Researchers measured C5H4FO (P1, Z = 4, 180 K, diffraction) and found that its volume of the conventional unit cell is 428.6 Å³.
When Cu2FeSnS4 (tI16 sphalerite superstructure, I-42m, Z = 2) is measured, the volume of the conventional unit cell is 321.6 Å³.
Researchers measured YbO (rock-salt, Fm-3m, 8 atoms per cell, impure sample) and found that its volume of the conventional unit cell is 115.5 Å³.
When H3Co(CN)6 (trigonal, P-31m, 16 atoms per cell) is measured, the volume of the conventional unit cell is 204.1 Å³.
Researchers measured Ho6FeSb2 (P-62m, 9 atoms per cell, diffraction) and found that its volume of the conventional unit cell is 234.4 Å³.
Researchers measured LaCrO3 (cubic, Pm-3m, 5 atoms per cell, 1500 K, at transition to cubic, X-ray diffraction) and found that its volume of the conventional unit cell is 60.24 Å³.
When NiO (β, trigonal, R-3m, hexagonal axes, 6 atoms per cell) is measured, the volume of the conventional unit cell is 54.65 Å³.
Researchers measured TbB2C2 (P4/mbm, Z = 2, diffraction) and found that its volume of the conventional unit cell is 102.9 Å³.
Researchers measured CoFe2O4 (cubic spinel, Fd-3m, Z = 8, ceramic, 298 K, XRD) and found that its volume of the conventional unit cell is 595.2 Å³.
When Ag2SrGeS4 (tetragonal Ag2BaGeS4 type, I-42m, 16 atoms per cell, 300 K, single crystal XRD) is measured, the volume of the conventional unit cell is 357.1 Å³.
When Tl3AsS3 (ellisite, R3m, Z = 3, hexagonal axes, X-ray diffraction) is measured, the volume of the conventional unit cell is 554.4 Å³.
Researchers measured Mn2O3 (bixbyite, Ia-3, Z = 16) and found that its volume of the conventional unit cell is 835.6 Å³.
Researchers measured Sm3Fe5O12 (garnet, Ia-3d, 160 atoms per cell) and found that its volume of the conventional unit cell is 1967 Å³.
Researchers measured Cu2FeGeS4 (I-42m, 16 atoms per cell, polycrystal) and found that its volume of the conventional unit cell is 299.6 Å³.
Researchers measured BiTe (Fm-3m, 8 atoms per cell, diffraction) and found that its volume of the conventional unit cell is 270.8 Å³.
When LuSbPd2 (Fm-3m, 16 atoms per cell, polycrystal, powder X-ray diffraction) is measured, the volume of the conventional unit cell is 290.9 Å³.